SnO2 (stannic oxide) (space group No. 122) by Hartree-Fock → Voigt–Reuss–Hill shear modulus 11.79 GPa, polycrystalline Young's modulus (Hill) 28.50 GPa, stiffness matrix element C11 43.11 GPa, stiffness matrix element C12 -8.61 GPa, stiffness matrix element C13 11.72 GPa [experiment: SnO2 (P42/mnm): shear modulus = 101 GPa (single crystal, Voigt-Reuss-Hill average of ultrasonic elastic constants), Young's modulus = 262 GPa (single crystal, Voigt-Reuss-Hill average of ultrasonic elastic constants)]
V2Ni13 (space group P-1) by PET-OMat-S (machine-learned potential) → Voigt–Reuss–Hill shear modulus 87.59 GPa, polycrystalline Young's modulus (Hill) 229.4 GPa, Hill-averaged Poisson ratio 0.309, polycrystalline longitudinal sound velocity 6.028 km s⁻¹, transverse wave speed c_T in a polycrystalline solid 3.167 km s⁻¹, Debye temperature derived from elastic moduli 474.6 K